crystal & space group & measured & theory & result \\
\hline
Cs2LiVO4 & Cmc21, no. 36 & optical gap 3.7 eV (at an unstated temperature, by diffuse reflectance, on a polycrystalline sample) & HSE06 & computed direct band gap 5.70 eV; computed SOC-corrected band gap 5.62 eV \\
LiLa4CuO8 & Cmmm, no. 65 & - & HSE06 & computed direct band gap 2.76 eV; computed SOC-corrected band gap 2.63 eV \\
Ag3MnPd3O8 & C2/m, no. 12 & - & HSE06 & computed direct band gap 1.66 eV \\
BaHf7IrO16 & P1, no. 1 & - & r²SCAN0 & computed direct band gap 3.83 eV; ρ 9.61 g/cm³; E_hull (compound itself excluded from the hull) 135 meV atom⁻¹ \\